cubic YPo (Fm-3m) by GGA-PBEsol → volume 30.6 Å³/atom; vs experiment: volume = 30.53 Å³/atom (diffraction)
rhombohedral K₆PtF₁₂ (R-3) by r²SCAN → volume 18.9 Å³/atom
tetragonal AuSn₂In (P4/mmm) by GGA-PBEsol → volume 23.3 Å³/atom
tetragonal Sr₂Au₄SnGe₃ (P-4m2) by r²SCAN → volume 22.4 Å³/atom
orthorhombic CrCo₅ (Amm2) by GGA-PBEsol (remark: doubtful) → volume 10.2 Å³/atom
tetragonal Al₄P₂AsSb (I-4) by GGA-PBEsol → volume 23.0 Å³/atom
monoclinic Ba₂MnB₂O₆ (C2/m), magnetic moments reversed on every other (010) plane by r²SCAN → volume 12.9 Å³/atom
Mg2Zn3STe4 (R3m) by r²SCAN → volume 28.6 Å³/atom
rhombohedral PbSnCl₆ (R-3) by r2SCAN+rVV10 → volume 27.2 Å³/atom
AlGeS (R-3m) by r2SCAN+rVV10 → volume 22.1 Å³/atom
orthorhombic K₂NaI₃ (Immm) by r2SCAN+rVV10 → volume 39.5 Å³/atom
B1 BaPo by HSE06+D3 → volume 43.5 Å³/atom